With GGA-PBEsol, we obtain for tetragonal InAlSb2 in P-4m2 (lattice fixed to that of GaAlSb2) a direction-averaged hole mass m_h (harmonic mean) of 0.137 mₑ.
Calculations on RbSc4Se5 in R3m with r2SCAN+rVV10 yield a formation energy from the elements of -1.85 eV per atom.
Calculations on monoclinic KLuHf2O6 in C2/m with r2SCAN+rVV10 yield a mass density of 6.91 g cm⁻³ and a cohesive energy E_c of 7.10 eV per atom.
Calculations on tetragonal Rb2RhH5 in P4/mmm with r²SCAN yield a mass density of 3.34 g cm⁻³, an energy above the lowest-energy combination of other phases of 58 meV/atom and a cohesive energy E_c of 2.64 eV per atom.
Calculations on monoclinic Ti2Se2S in P21/m with r²SCAN yield a magnetic moment per atom of 0.00 μB per atom.
With HSE06+D3, we obtain for rhombohedral Ge2H in R-3m a calculated bandgap of 1.34 eV.
Calculations on ZnTiCo6C2 in P4/mmm with GGA-PBE (remark: doubtful: it includes the strain energy of another functional's geometry) yield a formation energy from the elements of -0.16 eV per atom.
Calculations on cubic Cs2LiLuI6 in Fm-3m with r2SCAN+rVV10 yield a shear elastic modulus of 10 GPa and an elastic modulus (E) of 26 GPa.
Calculations on a sheet of Ge2Al2Se5 in P-3m1 (2 layers) with rVV10 yield a cleaving energy of 0.35 J/m².
With PBE+D3(BJ), we obtain for rutile magnesium fluoride in P42/mnm (uniaxial [001] strain of -2%) an electron band mass of 0.53 mₑ.
Calculations on spinel cadmium thioaluminate in Fd-3m with HSE06@PBE yield a calculated bandgap of 3.52 eV. Measurements on CdAl2S4 (tetragonal, I-4) find a band gap of 4.2 eV (approximate).
Calculations on tetragonal TlInSe2 in I4/mcm with GGA-PBEsol yield a min. optical phonon freq. at Γ (imag. as negative) of 18.63 cm⁻¹, a lattice thermal conductivity at 300 K, averaged over x, y and z of 0.612 W/m·K, a phonon thermal conductivity perpendicular to the c-axis at 300 K of 0.318 W/m·K, a c-axis component of the lattice thermal conductivity tensor at 300 K of 1.201 W/m·K and an isotropic average of the lattice thermal conductivity tensor at 300 K in the absence of isotopic disorder of 0.616 W/m·K.
Calculations on YHg2 in P6/mmm with GGA-PBEsol yield a min. optical phonon freq. at Γ (imag. as negative) of 39.15 cm⁻¹.
With r²SCAN, we obtain for orthorhombic Sr2Bi2MnO6 in Imm2 a maximum local magnetic moment of 3.27 μB, a μ_0M of 0.00 T, a magnitude of the spin polarisation of the Fermi-level density of states of 0.0 % and a min(E_non-FM) − E_FM of -11 meV per magnetic atom.
Calculations on monoclinic Cs2Cd2O3 in C2/m with r2SCAN+rVV10 yield a calculated bandgap of 1.45 eV.
With HSE, we obtain for orthorhombic AgZn2InS4 in Pmn21 a magnetic moment per atom of 0.00 μB per atom.
With SevenNet-0+D3(BJ) (machine-learned potential), we obtain for a two-dimensional (2D) nanosheet of orthorhombic HgSO4 (mercuric sulfate) in Pmn21 (1-layer-thick film) a cleaving energy of 0.58 J/m².
With r2SCAN+rVV10, we obtain for monoclinic ZrTe3 (zirconium tritelluride) in P21/m a sliding energy barrier of 2.39 meV/Å^2 and an interlayer slip barrier (harder-to-shear interface if there are two) of 2.39 meV/Å^2.
Calculations on orthorhombic Cu3TaSe2S2 in Cmm2 (under biaxial strain of +2% in the (001) plane, other dimensions fixed) with GGA-PBEsol yield an E_strain of 5.070 meV/atom and an average of the two in-plane principal stresses (tension taken as positive) of 2.019 GPa.
With optB88-vdW, we obtain for a two-dimensional (2D) nanosheet of rhombohedral ScSbSe2Te in R3m (1-layer-thick film) a cleaving energy of 0.40 J/m².
Calculations on tetragonal Mg2IrH5 in P4/nmm with r²SCAN yield a mass density of 5.63 g cm⁻³ and a cohesive energy E_c of 3.21 eV per atom.
Calculations on RbLiO in Pnma with r2SCAN+rVV10 yield a mass density of 3.64 g cm⁻³, an energy above the lowest-energy combination of other phases of 6 meV/atom and a cohesive energy E_c of 3.33 eV per atom.
With GGA-PBEsol, we obtain for ZnHgS2 in P-4m2 a mass density of 6.203 g cm⁻³, an average nearest-neighbor distance of 2.385 Å, a Zn–neighbour distance averaged over the 4 closest atoms of 2.336 Å and a Hg–neighbour distance averaged over the 4 closest atoms of 2.532 Å.
With r2SCAN+U+rVV10, we obtain for rhombohedral CuMnCl3 in R-3 a maximum local magnetic moment of 4.49 μB, a μ_0M of 0.00 T and a min(E_non-FM) − E_FM of -1 meV per magnetic atom.
With GGA-PBEsol, we obtain for trigonal ScInAlN3 in P3m1 (uniaxial [0001] strain of +3%) a calculated bandgap of 1.41 eV.
Calculations on monoclinic LaMoO4Cl (lanthanum chloromolybdate) in Pc with r²SCAN yield a formation energy from the elements of -2.78 eV per atom.
Calculations on trigonal K2PdC2 in P-3m1 (uniaxial [0001] strain of +1.5%) with HSE06@PBE yield a calculated bandgap of 2.43 eV. Experimentally, K2PdC2 (P-3m1) has an optical gap of 2.55 eV (at the absorption edge's inflection point, at an unstated temperature, by diffuse reflectance, on a powder).
Calculations on monoclinic BaPbF6 (barium hexafluoroplumbate) in C2/m with r2SCAN+rVV10 yield a mass density of 6.45 g cm⁻³, an energy above the lowest-energy combination of other phases of 31 meV/atom and a cohesive energy E_c of 4.31 eV per atom.
With G0W0@r2SCAN, before the exciton, we obtain for triclinic Ba2ZnB6O12 in P-1 a calculated fundamental gap from G0W0 without electron–hole interaction of 7.28 eV.
Calculations on tetragonal Li3CoAl in P4mm with GGA-PBE yield a formation energy from the elements of -0.14 eV per atom.
Calculations on hexagonal YNiAs in P-62m with r²SCAN yield a mass density of 7.02 g cm⁻³, an energy above the lowest-energy combination of other phases of 215 meV/atom, a cohesive energy E_c of 4.88 eV per atom and a DOS(E_F) of 0.22 per eV per atom.
With GGA-PBEsol, we obtain for cubic Be2C (beryllium carbide) in Fm-3m (under biaxial strain of +3% in the (001) plane, other dimensions fixed) an E_strain of 21.10 meV/atom and an average of the two in-plane principal stresses (tension taken as positive) of 15.93 GPa.